Simulation summary

CaZn2P2 [P-3m1], electrons by r²SCAN + SOC (remark: The undoped crystal's own electrons and holes change the coefficient by 10 μV/K or more up to 10¹⁸ per cm³ at 900 K, and the second set's often at heavier doping and lower temperature too. Those values hang on the gap, and on giving electrons and holes the same relaxation time. r2SCAN usually makes a gap too narrow. HSE06 gives these bands a gap of 1.51 eV) -> absolute Seebeck coefficient S(T = 300 K) at doping level N = 1e+18 cm⁻³ -521 μV K⁻¹, absolute Seebeck coefficient S(T = 300 K) at doping level N = 1e+19 cm⁻³ -324 μV K⁻¹, absolute Seebeck coefficient S(T = 300 K) at doping level N = 1e+20 cm⁻³ -145 μV K⁻¹, absolute Seebeck coefficient S(T = 300 K) at doping level N = 1e+21 cm⁻³ -42 μV K⁻¹
SbNSe [P2₁/c] by r²SCAN+rVV10 -> Se 4p electron count per atom (filled states) 4.4, band center ε_4p − E_VBM of occupied Se states -2.55 eV
intermetallic Sr₂RhCu₃Ga₄ [P-4m2] by r²SCAN (remark: metallic, and in good metals electrons carry most of the heat) -> bulk-to-shear modulus ratio 2.52, longitudinal wave speed cL 4.14 km/s, S-wave velocity VS 2.11 km/s, vm 2.36 km/s, Debye temperature (ΘD) 265 K, minimal lattice thermal conductivity (k_min) 0.66 W/(m K)
amorphous Zr59Si26Al15 by r²SCAN (remark: a learned potential made the glass) -> density 5.506 g/cc, formation energy per atom -0.522 eV per atom
C17H8Fe2O5 [P-1] by r²SCAN + SOC -> valence-band spin-splitting energy 0.00 meV, linear-in-k valence-band spin-splitting parameter 0.00 eV Å, CB spin splitting 0.00 meV, spin-splitting coefficient α for conduction electrons 0.00 eV Å
Pd9Au2Bi4 [P-3m1] by r²SCAN -> ε2 at 0.5 eV excluding the intraband (Drude) term 64, ε2 at 0.75 eV excluding the intraband (Drude) term 43, ε2 at 1 eV excluding the intraband (Drude) term 33, ε2 at 1.25 eV excluding the intraband (Drude) term 25, ε2 at 1.5 eV excluding the intraband (Drude) term 21, ε2 at 2 eV excluding the intraband (Drude) term 20
potassium copper niobium sulfide (KCu₂NbS₄) [Ama2] by r²SCAN shifted to the HSE06 gap -> refractive index n (λ → ∞) 2.36, electronic dielectric constant 5.58, real part of the complex refractive index at 589 nm 2.54, birefringence in the long-wavelength limit 0.132, birefringence at a wavelength of 589 nm 0.160, Abbe value 8.4
cubic boron monoarsenide by optB86b-vdW -> isotropic shear modulus 126 GPa, effective isotropic Young modulus Y 288 GPa, isotropic Poisson's ratio 0.142, C11 269 GPa, C12 66.4 GPa, C13 66.4 GPa; vs measured: shear modulus 128 GPa (cubic), Young's modulus 388 GPa (cubic, single crystal), Poisson's ratio 0.22 (cubic), C11 285 GPa (zinc blende, single crystal, surface acoustic waves and picosecond ultrasonics), C12 79.5 GPa (zinc blende, single crystal, from C11 and literature bulk modulus)
Zr4Ni2Al5 [P2/m] by r²SCAN -> ε2 at 3 eV excluding the intraband (Drude) term 16, ε2 at 5 eV excluding the intraband (Drude) term 8.9
Sc4Pt2Al [R-3m] by r²SCAN -> bulk resistivity times mean free path along the axis where the product is largest 28.4 ×10⁻¹⁶ Ω m²
sodium manganese neptunium chloride (Na₂MnNpCl₈) [P2/m] by r²SCAN+U+rVV10 -> energy above the ground-state hull 34 meV/atom, density 3.34 g/cc, formation energy E_f calculated with spin–orbit coupling (SOC) -1.959 eV per atom
calcium zinc molybdenum oxide (Ca₂ZnMoO₆) [R3], at 300 K by r²SCAN -> upper cut-off frequency enclosing 50% of the integrated spectral thermal conductivity κ(ω) for 100 nm grains 73 cm^-1, upper cut-off frequency enclosing 90% of the integrated spectral thermal conductivity κ(ω) for 100 nm grains 213 cm^-1
strontium calcium nitride (SrCa₂N₂) [P-3m1] by HSE -> computed band gap 2.61 eV
vanadium molybdenum nitride (V₂MoN₃) [R32] by vdW-DF-cx (remark: doubtful: it includes the strain energy of another functional's geometry) -> enthalpy of formation -1.41 eV per atom
palladium tin sulfide (PdSnS) [Pca2₁], valence-band holes by r²SCAN + SOC (remark: The undoped crystal's own electrons and holes change the coefficient by 10 μV/K or more up to 10¹⁹ per cm³ at 300 K, up to 10²⁰ at 600 K and up to 10²⁰ at 900 K, and the second set's often at heavier doping and lower temperature too. Those values, of which some even have their sign reversed, hang on the gap, and on giving electrons and holes the same relaxation time. r2SCAN usually makes a gap too narrow. HSE06 gives these bands a gap of 0.33 eV) -> absolute Seebeck coefficient S(T = 900 K) at doping level N = 1e+18 cm⁻³ -62 μV K⁻¹, absolute Seebeck coefficient S(T = 900 K) at doping level N = 1e+19 cm⁻³ -44 μV K⁻¹, absolute Seebeck coefficient S(T = 900 K) at doping level N = 1e+20 cm⁻³ 114 μV K⁻¹, absolute Seebeck coefficient S(T = 900 K) at doping level N = 1e+21 cm⁻³ 132 μV K⁻¹
MoSbF6 [R-3] by GGA-PBEsol -> enthalpy of formation -2.18 eV per atom
Y₃AsTe₂ [Immm] by r²SCAN+rVV10 -> Te 5s-band center vs. EF (occupied states) -12.77 eV, Te 5p electron count per atom (filled states) 4.5, Te 5p-band center vs. EF (occupied states) -4.43 eV
PdNi2Sn [P4/mmm], Zn substituting for Pd, 1 in 8 by HSE (remark: doubtful: the average over energy may be far from the value at the Fermi level itself, and can even change the other way) -> average DOS within approximately ±0.4 eV of the Fermi level 0.252 states/eV per atom
BaBi2F12 [P-1], sheet, 2 layers by SevenNet-l3i5+D3(BJ) (machine-learned potential) -> cleavage energy 0.12 J m⁻²
TlSnBr₂F [P2₁/m] by r²SCAN+rVV10 -> principal component of the electric field gradient at the thallium site 4.46 ×10²¹ V/m², EFG asymmetry (Tl) 0.87, principal component of the electric field gradient at the tin site -15.1 ×10²¹ V/m², EFG asymmetry (Sn) 0.18, principal component of the electric field gradient at the fluorine site 8.41 ×10²¹ V/m², EFG asymmetry (F) 0.02
cerium manganese bromide (CeMnBr₆) [P-31m] by r²SCAN+U+rVV10 -> average net Bader charge per Ce atom 2.03 e, average net Bader charge per Mn atom 1.33 e, average net Bader charge per Br atom -0.56 e
intermetallic Sr₃Bi₄ [Cmcm] by r²SCAN+rVV10 -> DOS at the Fermi level 0.27 per eV per atom
Tl₃BrF₂ [P2₁/m] by r²SCAN+rVV10 shifted to the HSE06 gap -> direct-transition absorption onset at α = 1 × 10⁴ cm⁻¹ 3.78 eV, computed onset energy in excess of the band gap Eg 0.14 eV, direct-transition absorption onset at α = 10 × 10⁴ cm⁻¹ 3.92 eV, α_dir(589 nm) 0.00 per μm, ideal PCE at 0.5 μm absorber thickness (direct transitions only) 0.4 %
intermetallic Zr₂PdPtSn₂ [Pm] by r²SCAN -> energy above the ground-state hull 1 meV/atom, atomization energy per atom 5.62 eV per atom, density 9.28 g/cc, formation energy E_f calculated with spin–orbit coupling (SOC) -1.005 eV per atom
LiAlSiTe₄ [I-4] by r²SCAN -> modulus of elasticity in shear 14 GPa, Young's modulus (Y) 36 GPa
cesium cerium neptunium oxide (Cs₂CeNp₃O₁₂) [R-3m] by r²SCAN+U -> enthalpy of formation -2.95 eV per atom
SnTa gate electrode on amorphous HfO₂ by r²SCAN (remark: a learned potential made the glass) -> vacuum work function of the separated metal slab 4.444 eV, rigid work of separation 0.516 J m⁻²
chalcopyrite cadmium tin diarsenide by vdW-DF-cx -> enthalpy of formation -0.07 eV per atom; vs measured: formation enthalpy -60.7 kJ/mol
Bi₂Se₂S [R3m], N dopant on a S site by r²SCAN+rVV10 with HSE06 band edges -> (3+/-) thermodynamic transition level above the valence band edge 0.33 eV, (3+/-) thermodynamic transition level below the conduction band edge 0.78 eV
BaNb₂O₆ (barium metaniobate) [C2/m], at 300 K by r²SCAN -> lattice thermal conductivity κL of an individual 100 nm crystallite along the a axis 2.1 W/(m K), lattice thermal conductivity κL of an individual 100 nm crystallite along the b axis 4.1 W/(m K), lattice thermal conductivity along the c axis within a single 100 nm grain 1.6 W/(m K)
magnesium cadmium zinc sulfide (Mg₄CdZnS₆) [P2/m] by r²SCAN+D4 -> low-frequency dielectric constant 24.7
lanthanum tungsten oxide (La₆WO₁₂) [R-3], Cl dopant on an O site, site 18f at 0.04 0.86 0.89, in the growth that favours it most by r²SCAN with HSE06 band edges -> ΔHf (EF = E_VBM + Eg/2) 0.78 eV